Calculated properties

delafossite TaCuN<sub>2</sub>, no spin | r²SCAN | mean atomic volume: 12.4 Å^3/atom; vs experimental value: TaCuN2 (R-3m): volume 12.38 Å³/atom (293 K, diffraction)
triclinic RbSbS<sub>2</sub> [P-1] | r²SCAN+rVV10 | closest Sb–S contact distance: 2.40 Å | closest Rb–S contact distance: 3.26 Å
tetragonal PdPbF<sub>4</sub> [I4/mcm], holes | HSE06+SOC | S (300 K, doping 1e+18 cm⁻³): 521 μV/K | S (300 K, doping 1e+19 cm⁻³): 326 μV/K | S (300 K, doping 1e+20 cm⁻³): 147 μV/K
ML PtTe<sub>2</sub> contacted by NiSi<sub>2</sub>(110) | r²SCAN+rVV10 with HSE06 band edges (remark: this method failed a lab check: a barrier's change between two contacts, against spectra) | electron injection barrier: 0.817 eV | hole injection barrier: -0.166 eV
monoclinic PuCe<sub>2</sub>Sb<sub>2</sub>N<sub>2</sub> [C2/m] | r²SCAN | 5f-projected electron count per Pu site in the occupied bands: 5.2 | barycentre of the filled part of the Pu 5f band referenced to the valence band edge E<sub>v</sub>: -1.18 eV | 5s-projected electron count per Sb site in the occupied bands: 1.5 | barycentre of the filled part of the Sb 5s band referenced to the valence band edge E<sub>v</sub>: -8.85 eV | 5p-projected electron count per Sb site in the occupied bands: 3.4 | barycentre of the filled part of the Sb 5p band referenced to the valence band edge E<sub>v</sub>: -2.01 eV
zinc-blende SiGe [F-43m], Vac<sub>Ge</sub>, an ordered alloy | HSE06 (remark: v_Ge(-3) can rearrange into a lower defect) | total magnetic moment in charge state -3: 1 μB
orthorhombic Al<sub>3</sub>Sc<sub>2</sub> [Fdd2], (110) surface | r²SCAN+rVV10 | surface energy σ: 1.61 J m⁻²
monoclinic Bi<sub>4</sub>Na<sub>2</sub>O<sub>7</sub> [C2/c] | r²SCAN | bulk modulus K: 18 GPa